Simulation summary

Experiment gives Pb4V2O4(Se2O5)(SeO3)4 (Fdd2) a volume of 15.07 Å³/atom (296 K, diffraction). With MS2, we obtain for Pb4V2O4(Se2O5)(SeO3)4 [Fdd2, no. 43] a mean atomic volume of 15.3 Å³/atom.
With DD-RSH-CAM with spin-orbit coupling, we obtain for CdAlSbSe [I212121] a calculated DD-RSH-CAM minimum direct gap minus fundamental gap of 0.00 eV.
Calculations on RhGeSb [P21/c, no. 14] with DFT-HSE06 yield a calculated E_g (with SOC) of 0.00 eV.
With DFT-r2SCAN, we obtain for Rb2CoH5 [P4/mmm] a c-axis electron effective mass of 0.28 m₀.
With DFT-PBEsol, we obtain for CaNiMnGe2 [I-4m2, no. 119] a softest optical mode frequency at q = 0 (negative if unstable) of 110.8 1/cm.
With DFT-PBEsol, we obtain for the (1 0 0) surface of Ba4Bi2S [C2/m, no. 12] (12.3 Å thick film) a surface energy γ of 0.54 J m-2.
Calculations on Mg17Ga12 [I-43m, no. 217] with DFT-r2SCAN yield an average QTAIM charge of Mg of 1.36 e and an average QTAIM charge of Ga of -1.92 e.
Calculations on Sc2Ir5GaSi2 [P4/mbm, no. 127] with DFT-r2SCAN yield a rigidity modulus of 104 GPa, an E of 269 GPa, a ν of 0.30, a theoretical density of 12.9 g/cm³, a bulk modulus of 221 GPa and a universal anisotropy of 0.11.
Calculations on TaPdGeSi [Pmn21, no. 31] with PET-MAD-S 1.6 (machine-learned potential) yield a softest optical mode frequency at q = 0 (negative if unstable) of 84.52 1/cm.
With DFT-HSE06, we obtain for substitutional B on the Ga site complexed with Be in an interstitial position (B_Ga–Be_i) in α-GaN a pair binding energy ((B_Ga–Be_i)²⁺ from B_Ga⁰ + Be_i²⁺, positive if bound) of 1.00 eV and a pair binding energy ((B_Ga–Be_i)⁰ from B_Ga⁰ + Be_i²⁺ + 2 e⁻, positive if bound) of 1.65 eV.
Calculations on RbMgAsBr3Cl3 [P1, no. 1] with DFT-r2SCAN yield a mean atomic volume of 32.3 Å³/atom.
With DFT-r2SCAN, we obtain for Cu3TaSe2S2 [Cmm2, no. 35] (at a temperature of 300 K) a κ_ph of 5.3 W/m-K, an isotopically pure lattice thermal conductivity of 5.4 W/m-K, a lattice thermal conductivity of a polycrystal with 100 nm grains of 2.9 W/m-K, a thermal diffusivity due to phonons of 3.0 mm²/s, a C_V of 1.77 MJ/(m³ K) and a heat-capacity-weighted mean anharmonic linewidth relative to frequency (%) of 2.1.
With r²SCAN+U, we obtain for Ca2CrTaO6 [P21/m] a valence-band separation E_v1 − E_v2 within the VBM spin channel of 0.00 eV.
Calculations on an ultrathin sheet of Nb2Se3 [P3m1, no. 156] (3L) with DFT (LDA) yield a DOS within ~0.2 eV of E_F of 0.493 states/eV per atom.
Calculations on Mg4RhIrSi2 [P-6m2, no. 187] with DFT-r2SCAN yield a real relative permittivity (n² − k²) at 633 nm of 3.2 and an imaginary part of the relative permittivity at 633 nm of 11.
Calculations on Ba3Al2ZrO8 [P-3m1, no. 164] with DFT-r2SCAN yield an E above hull of 48 meV per atom, a cohesive energy (E_coh) of 6.29 eV per atom and a theoretical density of 5.33 g/cm³.
With r²SCAN shifted to the HSE06 gap + SOC, we obtain for ordered K0.5Li0.5I0.5Br0.5 [P3m1, no. 156] an ordinary index n_o at 589 nm (E ⊥ c) of 1.73 and a n_c(589 nm) of 1.71.
With DFT-r2SCAN, we obtain for scheelite-type AgTcO4 [I41/a] an α_e of 2.25, a polaron binding energy E_pol (electron) of 67 meV, an e⁻ polaron eff. mass of 1.9 m₀, a dimensionless Fröhlich hole–phonon coupling constant of 3.36, a hole-polaron binding energy E_b of 104 meV and an effective mass of the hole polaron of 6.7 m₀.
With PET-OMat-S (machine-learned potential), we obtain for Cu2ZnSnSeTe3 [Cm] (+3% biaxial strain in the (001) plane) a softest optical mode frequency at q = 0 (negative if unstable) of 50.47 1/cm.
Calculations on ZrNi2Al5 [I4/mmm, no. 139] with DFT-r2SCAN yield a sum of the elastic compliance constants s11 and s12 at 0 K of 3.90 1/TPa, an elastic compliance S13 at 0 K of -1.30 1/TPa and an elastic compliance S33 at 0 K of 5.19 1/TPa.
Calculations on the In0.6875Al0.3125As0.1875P0.8125/In0.9375Ga0.0625P0.8125Sb0.1875 heterojunction grown on InP(001) with HSE06 + SOC yield a band offset CBM(In0.9375Ga0.0625P0.8125Sb0.1875) − CBM(In0.6875Al0.3125As0.1875P0.8125) of -0.381 eV, a band offset VBM(In0.6875Al0.3125As0.1875P0.8125) − VBM(In0.9375Ga0.0625P0.8125Sb0.1875) of -0.405 eV, a calculated energy gap of In0.6875Al0.3125As0.1875P0.8125 of 1.697 eV and a calculated energy gap of In0.9375Ga0.0625P0.8125Sb0.1875 of 0.912 eV.
With DFT-HSE06, we obtain for Ba2CmWO6 [C2/m, no. 12] a calculated minimum direct energy gap of 0.80 eV.
Calculations on SiC (110) [F-43m]/cubic CoCr2O4 (110) with r²SCAN+rVV10 yield a work of interfacial separation of 2.57 J m-2, a smallest cross-interface atomic separation of 1.68 Å and an interfacial dipole of 0.91 eV.
With DFT-r2SCAN, we obtain for SrCaPt2Sn4 [Amm2] a rigidity modulus of 27.2 GPa, an E of 71.6 GPa, a ν of 0.32, a theoretical density of 8.54 g/cm³, a bulk modulus of 61.4 GPa and a universal anisotropy of 1.3.
With MACE-MPA-0 (machine-learned potential), we obtain for ordered CaZn2S2.5Se0.5 [P3m1, no. 156] a formation energy of -1.08 eV per atom.
With r²SCAN shifted to the HSE06 gap, we obtain for AuSiP [R3m, no. 160] a calculated absorption threshold measured from the band-gap energy of 0.26 eV, a direct absorption onset at α = 10 μm⁻¹ of 1.87 eV, a direct optical absorption coefficient α at λ = 589 nm of 14 per μm and a η_max of an ideal 0.5 μm thick solar cell (direct transitions only) of 24.1 %.
With r²SCAN+rVV10, we obtain for PbAs2Te4 [P21/m] a mean atomic volume of 31.4 Å³/atom.
With SG4, we obtain for BaCaZnP2 [Cmc21, no. 36] an effective mass of electrons of 0.31 m₀.
With DFT-r2SCAN, we obtain for Hf3Co8Ni [R3m, no. 160] a nickel site moment of 0.49 μB.
Calculations on RbC2N2Br [C2/m, no. 12] (-2.25% isotropic strain within the (001) plane) with DSH yield a calculated lowest direct band-gap energy E_dir of 9.422 eV.
With r²SCAN+U+rVV10, we obtain for Rb2LiVI6 [C2/m, no. 12] a magnitude of the V spin magnetic moment with spin-orbit coupling of 2.02 μB.
With r²SCAN + SOC, we obtain for Cs3Rb3MgCl8 [R-3m, no. 166] a hole-band spin splitting of 0.00 meV, a valence-band spin-splitting strength α_v of 0.00 eV Å, a magnitude of the conduction-band spin splitting of 0.00 meV and a conduction-band spin-splitting constant α of 0.00 eV Å.